Calculations on SrPu4O12 in #12 with r2SCAN+U yield a per-atom electron population of the occupied Pu(6d) states of 1.4, a band center ε_6d − E_VBM of occupied Pu states of -3.83 eV, a per-atom electron population of the occupied Pu(5f) states of 4.8, a band center ε_5f − E_VBM of occupied Pu states of -2.10 eV, a per-atom electron population of the occupied O(2p) states of 4.5 and a band center ε_2p − E_VBM of occupied O states of -3.02 eV.
With r2SCAN + SOC, we obtain for C22H18F4I2N2S2 in #2 a valence-band spin-splitting energy of 0.00 meV, a spin-splitting parameter α of the valence band of 0.00 eV Å, a SOC-induced conduction-band spin splitting of 0.00 meV and a conduction band spin splitting parameter αc of 0.00 eV Å.
With r2SCAN with HSE06 band edges, we obtain for a C(O) center in Y6TeO12 in #148 (Wyckoff position 18f (0.04, 0.18, 0.89), at the chemical potential limit most favorable to the defect) a formation energy at the VBM for charge state +4 of -3.15 eV, a formation energy at the VBM for charge state +1 of 3.50 eV and a formation energy at the VBM for charge state 0 of 6.50 eV.
Calculations on V6WAl2 in #162 with r²SCAN yield a crystallographic density Dx of 7.12 g/cm³.
With r²SCAN, we obtain for Sc2RhAg in #123 a Bader volume averaged over Sc sites of 11.1 Å³, a Bader volume averaged over Rh sites of 25.1 Å³ and a Bader volume averaged over Ag sites of 25.6 Å³.
Calculations on Sr2Ag3GaSn4 in #115 with r²SCAN yield a plasma frequency of 4.54 eV, a √⟨v_F²⟩ of 8.53 ×10⁵ m/s, a ρλ of 21.7 ×10⁻¹⁶ Ω m², a lowest plasma frequency ωp of 1.72 eV, a largest principal plasma frequency of 5.42 eV and a ρλ product along the best axis of 15.5 ×10⁻¹⁶ Ω m².
With r²SCAN, we obtain for Sr2HfPt4Ga3 in #115 a Fermi-level density of states g(EF) in the presence of SOC of 0.62 per eV per atom.
With r2SCANh, we obtain for α-ZnP2 (remark: without LO-TO splitting) a highest Γ-point phonon frequency of 491 1/cm.
Calculations on amorphous Ti23.7Pb14.5O61.8 with r2SCAN+rVV10 (remark: a learned potential made the glass) yield an ion-clamped dielectric constant of 5.15 and an ε(0) of 28.2.
With r²SCAN, we obtain for the (110) surface of CaMg2F6 in P42/mnm a γ_surf of 0.7 J/m^2.
Calculations on a Sn(Bi) center in Ti2Bi in #139 (1-in-10 replacement) with HSE06 yield an average DOS within approximately ±0.4 eV of the Fermi level of 0.744 states/eV per atom.
With MACE-MPA-0 (machine-learned potential), we obtain for ZrRuSi in #129 a V/N of 17 Å3/atom. In experiments on ZrRuSi (P-62m), the volume is 15.78 Å³/atom (diffraction).
Calculations on YZrSi2 in #38 with r²SCAN yield an ε2 at 3 eV excluding the intraband (Drude) term of 15 and an ε2 at 5 eV excluding the intraband (Drude) term of 11.
Calculations on free holes in Ag2InAlTe4 in #82 with HSE06 + SOC yield an absolute Seebeck coefficient S(T = 300 K) at doping level N = 1e+18 cm⁻³ of 447 μV K⁻¹, an absolute Seebeck coefficient S(T = 300 K) at doping level N = 1e+19 cm⁻³ of 261 μV K⁻¹, an absolute Seebeck coefficient S(T = 300 K) at doping level N = 1e+20 cm⁻³ of 112 μV K⁻¹ and an absolute Seebeck coefficient S(T = 300 K) at doping level N = 1e+21 cm⁻³ of 34 μV K⁻¹.
Calculations on C3H3KN10O2 in P-1 with r2SCAN+rVV10 yield an average Bader charge of K of 0.89 e, an average Bader charge of C of 1.24 e, an average Bader charge of O of -0.96 e, an average Bader charge of N of -0.45 e and an average Bader charge of H of 0.59 e.
With r²SCAN, we obtain for Zr3ZnAl3 in #12 a Bader volume averaged over Zr sites of 17.5 Å³, a Bader volume averaged over Zn sites of 21.7 Å³ and a Bader volume averaged over Al sites of 19.2 Å³.
Calculations on Ca3Y3Si4 in #38 with r²SCAN yield an average Bader charge of Ca of 1.25 e, an average Bader charge of Y of 1.36 e and an average Bader charge of Si of -1.83 e.
Calculations on SrAg2In in #216 with GGA-PBEsol yield a ΔHf of -0.1 eV atom⁻¹.
With r²SCAN, we obtain for Ir2Cu3Zn4 in #12 an optical dielectric constant (real part, 633 nm) of -9.8 and a dielectric loss factor ε″ at 633 nm wavelength of 19.
With r²SCAN, we obtain for ScGa2AlO6 in #15 an average on-site force constant of Sc of 288 N/m, an average on-site force constant of Ga of 363 N/m, an average on-site force constant of Al of 274 N/m and an average on-site force constant of O of 255 N/m.
With HSE06 + SOC, we obtain for electrons as charge carriers in natisite-type Na2TiGeO5 an absolute Seebeck coefficient S(T = 900 K) at doping level N = 1e+18 cm⁻³ of -831 μV K⁻¹, an absolute Seebeck coefficient S(T = 900 K) at doping level N = 1e+19 cm⁻³ of -633 μV K⁻¹, an absolute Seebeck coefficient S(T = 900 K) at doping level N = 1e+20 cm⁻³ of -435 μV K⁻¹ and an absolute Seebeck coefficient S(T = 900 K) at doping level N = 1e+21 cm⁻³ of -238 μV K⁻¹.
Calculations on the (110) surface of Ce5Tl3 in I4/mcm (ending in half a plane of Tl over 2 Ce) with r²SCAN yield a sphere-integrated magnetisation of the outermost cerium atoms of 1.40 Bohr magnetons.
Calculations on MgPb2S3 in #71 with GGA-PBEsol yield a minimum optical phonon frequency ω_min at the Γ point (imaginary modes negative) of -69.27 1/cm.
Calculations on Cs2K2HgAs2 in #166 with r2SCAN+rVV10 yield a K quadrupolar coupling constant CQ (absolute value) of 4.17 MHz, a highest ν_NQR(K) of 2.08 MHz, a Vzz(As) of 14.0 ×10²¹ V/m², an electric field gradient asymmetry η at the arsenic nucleus of 0.00, an As quadrupolar coupling constant CQ (absolute value) of 105 MHz and a highest ν_NQR(As) of 52.7 MHz.
With r2SCAN+U, we obtain for KNiGa2(PO4)3·2H2O in #15 a per-atom electron population of the occupied K(3p) states of 6.0, a band center ε_3p − E_VBM of occupied K states of -11.43 eV, a per-atom electron population of the occupied Ni(3d) states of 8.2, a band center ε_3d − E_VBM of occupied Ni states of -2.04 eV, a per-atom electron population of the occupied Ga(4s) states of 0.5 and a band center ε_4s − E_VBM of occupied Ga states of -7.69 eV.
Calculations on Co4H in P-3m1 with r²SCAN yield a total magnetic moment per atom of 1.4 Bohr magnetons per atom.
Calculations on C5FeSe5 in #15 with LDA yield a V/N of 22 Å3/atom.
Calculations on Mn4Ni4GeSi3 in #6 with r²SCAN yield a bulk modulus of 146 GPa.
Calculations on Zr5Au4Co in #123 with SevenNet-l3i5 (machine-learned potential) (remark: without LO-TO splitting) yield a highest Γ-point phonon frequency of 158 1/cm.
Calculations on DyMoB4 in #55 (T = 300 K) with r²SCAN yield a κph ∥ a of 30 W/m·K, a lattice contribution to the b-axis thermal conductivity of 28 W/m·K and a phonon thermal conductivity parallel to c of 36 W/m·K.
With r2SCAN and r2SCAN+rVV10, we obtain for CdZnTe2 in Cm a maximum Pockels coefficient r_max of 5.39 pm/V, a largest EO figure of merit n³r of 116 pm/V and a highest n³r normalized by the relative permittivity in the field direction of 11.0 pm/V.
With r²SCAN, we obtain for LuFe4B in P6/mmm a spectral extent of optical hyperbolicity of 0.00 eV and an average interband ε₂ between 800 and 2500 nm of 39.